{"compound": "BaCu2Se2", "space_group": "P-3m1", "system": "on the lattice of SrCu2Se2", "method": "GW (G0W0 from HSE06)", "theoretical band gap [eV]": 1.77, "experiment": "unstrained BaCu2Se2 (Pnma): band gap = 1.63 eV (diffuse reflectance)"}
{"compound": "C₂₂H₂₄O₈", "space_group": "No. 2", "method": "HSE06", "theoretical band gap [eV]": 4.09}
{"compound": "MgCdAs₄", "space_group": "No. 22", "system": "m/n superlattice, m = 1, n = 1", "method": "HSEsol", "theoretical band gap [eV]": 1.46}
{"compound": "Sc3SbIn2F14", "space_group": "Imm2", "system": "at 15 GPa", "method": "LDA", "theoretical band gap [eV]": 3.23}
{"compound": "Pd4ZnAl3", "space_group": "R-3m", "method": "r2SCAN", "theoretical band gap [eV]": 0.00}
{"compound": "IrAgCu₃", "space_group": "No. 8", "system": "+2.4% (001) biaxial strain", "method": "PBEsol", "theoretical band gap [eV]": 0.00}
{"compound": "NaAg₂Cl₃", "space_group": "No. 71", "method": "SCAN0", "theoretical band gap [eV]": 3.56}
{"compound": "ε-Cu₃Sn", "space_group": "No. 59", "system": "+4.5% [010]/[100] shear strain", "method": "PBEsol+D3(BJ)", "theoretical band gap [eV]": 0.00, "experiment": "unstrained Cu3Sn (Cmcm): band gap = 0 eV (metallic, no gap)"}
{"compound": "ZnTiO₃", "space_group": "No. 36", "system": "ε_[010] = +1.5%, uniaxial", "method": "HSE06", "theoretical band gap [eV]": 3.94, "experiment": "unstrained ZnTiO3 (R-3): band gap = 3.06 eV"}
{"compound": "Ta₅Mn₄Ni", "space_group": "No. 123", "system": "+3% biaxial strain in (001), no Poisson relaxation", "method": "PBEsol+DMFT", "theoretical band gap [eV]": 0.00}
{"compound": "GdAlH6", "space_group": "R-3m", "method": "HSE06", "theoretical band gap [eV]": 2.74}
{"compound": "FrNa₂SbS₄", "space_group": "No. 121", "method": "r2SCAN+rVV10", "theoretical band gap [eV]": 2.72}
{"compound": "PdCo8", "space_group": "I4/mmm", "system": "+2% biaxial strain in the (001) plane", "method": "HSE06", "remark": "doubtful: it relaxed to a cell whose proportions differ from the given one's by over 8%", "theoretical band gap [eV]": 0.00}
{"compound": "TiPd₂", "space_group": "No. 139", "method": "HSE06", "theoretical band gap [eV]": 0.00}
{"compound": "Ti₂TaSn", "space_group": "No. 131", "method": "r2SCAN", "theoretical band gap [eV]": 0.00}
{"compound": "CaCo₃V₄O₁₂", "space_group": "No. 1", "method": "HSE06", "theoretical band gap [eV]": 2.21}